DFT results

PBE+D3 predicts that normal spinel Mg2SnO4 (space group Fd-3m) (remark: doubtful) has a hole mass (harmonic mean over directions) of 0.766 m_e. GGA-PBEsol gives orthorhombic HfSnSe4 (space group Imma) (remark: doubtful: it includes the strain energy of another functional's geometry) a formation energy of -0.8 eV/atom. r²SCAN predicts that Pb2O(O2) (space group Pcc2) has a density of 7.72 g/cm³, an energy above competing phases of 255 meV/atom and a cohesive energy of 3.68 eV/atom. Measurements on Pb2O(O2) (monoclinic, P21/c) find a density of 10.05 g/cm³. PET-OMat-S+D3(BJ) (machine-learned potential) gives a 2D form of ordered InSe0.5S0.5 (bilayer, 180° twist, Se on top of S) a binding energy of the two layers of 0.185 J/m². HSE gives BaPb3Se4 (space group Pm-3m) a calculated band gap of 1.0 eV. HSE06@PBE gives Ruddlesden-Popper Cs2CdCl4 a calculated smallest direct gap of 4.893 eV. r²SCAN gives Hg4Sn2S5Te (space group P3m1) (at 2 GPa) a density of states within about 0.4 eV of the Fermi level of 0.230 states/eV per atom. r²SCAN predicts that monoclinic CsNp2O7 (space group Pc) has a density of 6.51 g/cm³, an energy above competing phases of 18 meV/atom and a cohesive energy of 5.65 eV/atom. r²SCAN+rVV10 gives triclinic (S4)(BBr4)2 (space group P-1) a calculated band gap of 0.9 eV. r²SCAN gives monoclinic KBr2Cl (space group P21/m) a calculated least direct gap of 2.11 eV. G0W0 from r²SCAN gives rhombohedral BaMg2Mo3O12 (space group R-3c) a calculated excess of the least direct gap over the band gap by G0W0, before the exciton of 0.02 eV. r²SCAN+rVV10 predicts that rhombohedral CsAgF6 (space group R-3) has a density of 4.44 g/cm³, an energy above competing phases of -39 meV/atom and a cohesive energy of 2.72 eV/atom. r²SCAN gives rhombohedral Tl3TcO5 (space group R-3) a formation energy of -1.1 eV/atom. HSE gives KMoO3F (space group P-6m2) (remark: without LO-TO splitting) a highest zone-center phonon of 968 cm-1. r²SCAN predicts that γ-TiAl (space group P4/mmm) has a density of 3.87 g/cm³, an energy above competing phases of -21 meV/atom, a cohesive energy of 4.58 eV/atom and a states at Fermi level of 0.78 per eV per atom. As measured, TiAl (L1_0, P4/mmm) has a cohesive energy of 4.51 eV per atom. As measured, TiAl (γ, L1_0, P4/mmm) has a density of 3.837 g/cm³. r²SCAN gives monoclinic Fe4NiP (space group C2/m) a volume of 11 Å³/atom. r²SCAN+U gives orthorhombic MnCrF7 (space group Imma) a volume of 13 Å³/atom. r²SCAN gives cubic TaCo2Be (space group Fm-3m) a magnetic moment of 0.0 μB/atom. DD-r²SCANH with spin-orbit coupling gives orthorhombic CsIO3 (space group Pmn21) an excess of the least direct gap over the band gap by DD-r2SCANH of 0.00 eV. GGA-PBE gives cubic Li2BSb (space group Fm-3m) a density of 4.003 g/cm³, a mean distance to the nearest neighbour of 2.702 Å, a lattice constant a of 6.240 Å and a mean distance from B to its 8 nearest neighbours of 2.702 Å. r²SCAN gives rhombohedral GdReMnH7 (space group R3m) a largest atomic moment of 6.94 μB, a magnetisation of 0.00 T and a lead of parallel spins over the best other order of -24 meV per magnetic atom. EAM (force field) gives tetragonal FeAg (space group P4/mmm) a volume of 15 Å³/atom. Boltzmann equation in r²SCAN+rVV10 predicts that tetragonal CdAs2 (space group I4122) has a mean lattice thermal conductivity at 300 K by the Boltzmann equation in r2SCAN of 3.64 W/(m K) and a lattice thermal conductivity in r2SCAN with dispersion forces at 300 K in grains of 50 nm of 1.8 W/(m K). HSE predicts that CsCu2Br3 (space group Cmcm) has a calculated least direct gap of 3.09 eV. As measured, it has an optical gap of 3.89 eV (powder, photoluminescence excitation peak at room temperature).